formula	space group	system	method	result	expt.
Ru2NiAl3	P-3m1, no. 164	at a pressure of 2.5 GPa	HSE12s	lowest optical-branch frequency at the BZ center (negative for an imaginary mode) 213.9 cm^-1	-
NiTi	P31m, no. 157	at a pressure of 8 GPa	PET-OMat-S (machine-learned potential)	cell volume per atom 13 A^3/atom	NiTi (P21/m) at ambient pressure: volume 13.68 Å³/atom (diffraction)
NbCrMn4	F-43m, no. 216	-	r²SCAN	average spin moment m_s per Cr site including the moments it induces 3.23 μB; average spin moment m_s per Mn site including the moments it induces 2.5 μB	-
ZnGa4P4S	R3m	+1.5% biaxial strain in the (11-20) plane	HSE12	calculated band gap 2.4 eV	-